Within r²SCAN, hexagonal Laves phase ZrOs₂ is found to have an E_f of -0.4 eV per atom.
Within r²SCAN, intermetallic MgTiRhIn [P4mm] (remark: metallic, and in good metals electrons carry most of the heat) is found to have a B/G ratio of 1.77, a longitudinal sound velocity v_L of 4.84 km/s, a sound velocity v_T (shear mode) of 2.75 km/s, a mean acoustic wave velocity of 3.06 km/s, a θ_Debye of 349 K and a κ_min of 0.85 W m⁻¹ K⁻¹.
Within r2SCAN+rVV10 shifted to the HSE06 gap, Cs₄PbGe₃Cl₁₂ [Im3̄m] is found to have a RI (long-wavelength limit) of 2.21, an electronic part of the relative permittivity (ε_el) of 4.89, a refractive index n (λ = 589 nm) of 2.47, an optical absorption edge at 1 μm⁻¹ (direct transitions only) of 1.63 eV, a calculated absorption onset energy minus bandgap of 0.02 eV and an optical absorption edge at 10 μm⁻¹ (direct transitions only) of 2.57 eV.
Within r²SCAN, intermetallic La₃AuIn₂ [P4/mmm] is found to have a per-atom electron population of the occupied La(5d) states of 2.2, an occupied La 5d band center relative to the Fermi level of -1.92 eV, a per-atom electron population of the occupied La(4f) states of 0.1, an occupied La 4f band center relative to the Fermi level of -1.35 eV, a per-atom electron population of the occupied Au(5d) states of 9.6 and an occupied Au 5d band center relative to the Fermi level of -4.84 eV.
Within r²SCAN, U2Ir2In [P4/mbm] (remark: metallic, and in good metals electrons carry most of the heat) is found to have a B/G ratio of 3.20, a longitudinal sound velocity v_L of 3.55 km/s, a sound velocity v_T (shear mode) of 1.67 km/s, a mean acoustic wave velocity of 1.87 km/s, a θ_Debye of 202 K and a κ_min of 0.50 W m⁻¹ K⁻¹.
trigonal SiTe₂(011̄1) on matlockite-type CaHBr(001) was studied in r2SCAN+rVV10 (remark: this method failed a lab check: work of separation), where its W_sep equals 0.24 J/m².
Within r²SCAN, amorphous SiZrON (30.9 at.% Si, 8.7 at.% Zr, 22.3 at.% O and 38 at.% N) (remark: a learned potential made the glass) is found to have a static dielectric constant ε_0 of 11.450.
Within r2SCAN+rVV10, intermetallic CaPt₂Bi₂ [P2₁/m] is found to have an unscreened Drude plasma frequency ħω_p of 3.93 eV, a minimum principal-axis bare plasma energy ħω_p,min of 2.34 eV, a lowest bulk plasmon energy of 11.63 eV, a localized surface plasmon resonance quality factor −ε_1/ε_2 at 633 nm of 0.13, a solar absorptance of an opaque sample of 44 % and a visible light transmission (VLT) through a 10 nm film of 32 %.
the interface between CoGa₃ and InGaAs₂(110) was studied in r²SCAN, where its interfacial energy per unit area (γ_int) equals 0.91 J/m².
TaO (tantalum oxide) [Pm3̄m] was studied in the learned potential PET-MAD, at its own relaxed structure and not DFT's, where its MLIP-relaxed volume equals 12.33 Å3/atom, its E_f (MLIP energies, MLIP-relaxed geometries) equals -2.131 eV per atom and its ML-potential decomposition energy (negative if stable, all structures relaxed with the same potential) equals 42 meV per atom. Experiment gives TaO (Fm-3m) a volume of 10.50 Å³/atom (diffraction).
Within r2SCAN+rVV10, Sc2In3NpSe6 [C2/m] is found to have a net magnetization of 0.0 Bohr magnetons per atom.
Within r2SCAN with HSE06 band edges, the point defect Hᵢ in Y₂OS₂ [P2₁/c] (at the defect's most favorable μ limit) is found to have a ΔH_f (E_F = E_VBM + E_g/2) of 1.74 eV.
intermetallic NbFe₄Pt₅ [P4/mmm] was studied in HSE06, where its N(E) within ~0.2 eV of E_F equals 0.464 states/eV per atom, its DOS spin polarization near E_F equals -40.31 % and its largest on-site spin moment equals 3.517 μB.
YCu5Au7 [Imm2] was studied in r²SCAN, where its volume per atom equals 16 Å3/atom.
Within r²SCAN, half-Heusler TaCoSn [F-43m] is found to have a maximum polar-mode LO frequency ω_LO of 316 cm-1.
Within r²SCAN, Sc6Co2Cu [Immm] is found to have a nearest-neighbour Co–Co distance of 2.19 Å, a nearest-neighbour bond length d(Sc–Co) of 2.50 Å and a nearest-neighbour bond length d(Sc–Cu) of 2.79 Å.
Within r2SCAN+U, SrBi₄Fe₄TiO₁₅ [Cm] is found to have an electron effective mass m* of 4.10 m_e.
Within r2SCAN with HSE06 band edges, the point defect v(Al) in Ca₄Al₂Si₂O₁₁ [C2] (remark: further charges may be stable) is found to have a photoluminescence linewidth at room temperature for recombination of a conduction-band electron with the defect in charge state -2 of 0.77 eV.
Within r²SCAN, intermetallic Ag₄Zn₃Al [P4/mmm] is found to have a 11 component of the elastic stiffness tensor in Voigt notation of 135 GPa, a 12 component of the elastic stiffness tensor in Voigt notation of 89.1 GPa, a 13 component of the elastic stiffness tensor in Voigt notation of 107 GPa, a 33 component of the elastic stiffness tensor in Voigt notation of 102 GPa, a 44 component of the elastic stiffness tensor in Voigt notation of 65.7 GPa and a 66 component of the elastic stiffness tensor in Voigt notation of 54.6 GPa.
The point defect Zn(Al) in wurtzite AlN was studied in PBE0, where its (+/0) donor level above the valence band equals 0.48 eV and its (0/-) acceptor level above the valence band equals 1.27 eV. In the lab, AlN (wurtzite, P63mc) shows a defect level above the valence band of 740 meV (film, for Zn, acceptor, photoluminescence).
Within r2SCAN+rVV10, kesterite Ag₂ZnSiS₄ is found to have a LTC in the direction of easiest heat flow at room temperature from the phonon Boltzmann equation at the r2SCAN level of 0.77 W m⁻¹ K⁻¹.
YNiP₂ (yttrium nickel phosphide) [Pnma] (treated as non-magnetic) was studied in r²SCAN, where its volume per atom equals 17 Å3/atom.
Within r2SCAN+D3(BJ), a nanosheet of MoReS₃Se [Cm] (1L) is found to have a calculated electronic band gap of 0.0 eV.
Within r²SCAN, LiMg₂InF₈ (lithium magnesium indium fluoride) [P2/c] is found to have a calculated electronic band gap of 5.9 eV.